First-principles data

At the r2SCAN meta-GGA level, BaRhIn2 (Cmcm) shows a calculated band gap of 0.00 eV.
At the HSE06 hybrid DFT level, Y₂ThUAs₄ (P2/m) shows a calculated band gap of 0.00 eV.
At the HSE06 hybrid DFT level, Ca₃GeCl₈ (R3̄m) shows a calculated band gap of 4.65 eV.
According to HSE06 hybrid DFT, LiBSe₃ (P1̄) has a calculated band gap of 2.30 eV.
At the DFT (PBEsol) level, LiCu₃TiTe₄ (P4̄3m) (under biaxial strain of +4.5% in the (111) plane) shows a calculated band gap of 0.98 eV. Experiment gives unstrained LiCu3TiTe4 (P-43m) a band gap of 1.34 eV (powder, diffuse reflectance).
At the r2SCAN meta-GGA level, SrAg₂In₂ (C2/m) shows a calculated band gap of 0.00 eV.
According to HSE06+D3(BJ), FeNiSe (P-3m1) has a calculated band gap of 0.00 eV.
According to HSE06 hybrid DFT, Cs₂Pa₂S₅ (Cmce) has a calculated band gap of 0.73 eV.